Calculated properties

crystal & space group & case & functional & result & observed \\
\hline
Sr2AuTe & Cmcm & - & r2SCAN+rVV10 & ε′(633 nm) 6.1; absorptive part ε$_2$ of the complex permittivity for 633 nm light 2.2 & - \\
Sc$_4$Pd$_2$CuGa & R$\bar{3}$m, rhombohedral & - & r2SCAN & occupation n_4s per Ga atom 1.3; band center ε_4s − E$_F$ of occupied Ga states -6.55 eV; occupation n_4p per Ga atom 2.8; band center ε_4p − E$_F$ of occupied Ga states -2.35 eV & - \\
rock-salt TiC & Fm$\bar{3}$m, cubic & - & r2SCAN & bulk modulus B$_0$ 262 GPa & bulk modulus = 242 GPa (rock-salt) \\
La3AgSnSe7 & P63 & - & r2SCAN+rVV10 & atomic volume 26.5 Å³/atom & - \\
TlPb8O4Br9 & P4/n & - & r2SCAN+rVV10 & conduction-band density-of-states effective mass 1.7 mₑ; conduction-band effective DOS at 300 K 5.6e+19 cm^-3; energy separation to the next conduction band 0.00 eV; effective mass (holes) 3.6 mₑ; hole DOS effective mass 3.8 mₑ; valence band effective density of states N$_v$ at 300 K 1.9e+20 cm^-3 & - \\
MgZn3Si4N8 & C2 & - & HSE06 & calculated E$_{gap}$ 4.54 eV & - \\
C$_{12}$H$_{20}$CoN$_2$O$_{12}$ & P$\bar{1}$, triclinic & - & r2SCAN+U+rVV10 & 44 component of the elastic stiffness tensor in Voigt notation 19.6 GPa; 55 component of the elastic stiffness tensor in Voigt notation 4.8 GPa; 66 component of the elastic stiffness tensor in Voigt notation 9.4 GPa; 14 component of the elastic stiffness tensor in Voigt notation -1.6 GPa; 15 component of the elastic stiffness tensor in Voigt notation -0.8 GPa; 16 component of the elastic stiffness tensor in Voigt notation -1.8 GPa & - \\
Na$_2$ZnP$_2$O$_7$ & P4$_2$/mnm, tetragonal & - & r2SCAN & bulk modulus B 58 GPa & - \\
Ca3AgZn & P21/m & - & r2SCAN & atomic volume 29.0 Å³/atom & - \\
bixbyite La$_2$O$_3$ & - & - & HSE06 & atomic volume 18.3 Å³/atom & volume = 18.62 Å³/atom (diffraction) \\
BaCo2Ga9 & P6/mmm & - & r2SCAN & spectral extent of optical hyperbolicity 0.00 eV; average interband dielectric loss factor ε″ over the 800–2500 nm band 24 & - \\
Mg2SiO4 & P-3m1 & +1% biaxial strain in the (0001) plane & DSH & calculated E$_{gap}$ 8.71 eV & unstrained Mg2SiO4 (forsterite, Pnma): band gap = 8.7 eV (300 K, normal-incidence specular reflectance) \\
Ba3Ti2O7 & I4/mmm & - & PBEsol & wavenumber of the lowest-lying optical phonon at the Brillouin zone centre (negative if imaginary) -118.6 cm^-1; average ε$_∞$ 5.687; polarization-averaged long-wavelength refractive index 2.385 & - \\
LaMg$_2$GaGe & I4mm, tetragonal & - & r2SCAN & occupation n_4p per Ga atom 2.9; band center ε_4p − E$_F$ of occupied Ga states -2.22 eV; occupation n_4s per Ge atom 1.5; band center ε_4s − E$_F$ of occupied Ge states -8.80 eV; occupation n_4p per Ge atom 3.5; band center ε_4p − E$_F$ of occupied Ge states -2.64 eV & - \\
SrLaAl$_3$O$_7$ & Cmm2, orthorhombic & - & r2SCAN & electron Fröhlich coupling constant 2.53; polaron binding energy for electrons 152 meV; polaron mass for electrons 0.83 mₑ; Fröhlich polaron coupling constant for holes 7.90; average LO phonon energy 58 meV & - \\
Sc$_2$Ir$_3$Si & R$\bar{3}$m, rhombohedral & - & r2SCAN & worst-axis ρ$_{0λ}$ 18.3 ×10⁻¹⁶ Ω m² & - \\